Computed values

| Compound | Symmetry | Method | B_0 [GPa] | expt. |
|---|---|---|---|---|
| K2LiGaF6 | Fm-3m | r2SCAN | 56 | - |
| Hf2VMo2 | R-3m | PBEsol | 162 | - |
| BaCu2O4 | Fmmm | r2SCAN+rVV10 | 72 | - |
| BiAlCrO6 | P42nm | r2SCAN | 209 | - |
| Li2SOH2 | Pmn21 | MACE-MPA-0 (machine-learned potential) | 30 | - |
| tetragonal barium molybdate | - | vdW-DF2, under hydrostatic pressure | 58 | bulk modulus 56 GPa (scheelite, high-pressure synchrotron powder X-ray diffraction) |
| LiScRh4Ga2 | R-3m | r2SCAN | 172 | - |
| Ca2Bi2O5 | P-1 | r2SCAN | 48 | - |
| BaCu2O2 | I41/amd | r2SCAN | 76 | - |
| LaAu2In2 | I4/mmm | r2SCAN | 88 | - |
| Ca3ZnO | Pm-3m | r2SCAN | 51 | - |
| NbSiP | P4/nmm | r2SCAN | 174 | - |